Simulation summary

We ran r2SCAN on Ba5PtAu2O [No. 36] and found that its bulk elastic modulus is 23 GPa.

We ran r2SCAN on NaPuMo2O8 [No. 82] and found that its bulk elastic modulus is 74 GPa.

We ran r2SCAN on LaNb2Al4 [No. 139] and found that its bulk elastic modulus is 105 GPa.

When BaLu2CuO5 [No. 62] is calculated with r2SCAN, the bulk elastic modulus is 141 GPa.

We ran PBEsol on wurtzite GaP [P63mc] and found that its bulk elastic modulus is 85 GPa. Experimentally, GaP (zinc blende, F-43m) has a bulk modulus of 87.5 GPa (single crystal, single-crystal XRD in diamond anvil cell).

When Mg15RuSi16O48 [No. 8] is calculated with r2SCAN, the bulk elastic modulus is 222 GPa.

We ran r2SCAN+U on FeSbO3 [Cmc21] and found that its bulk elastic modulus is 72 GPa.

We ran r2SCAN on B-Ta2O5 [No. 15] and found that its bulk elastic modulus is 139 GPa.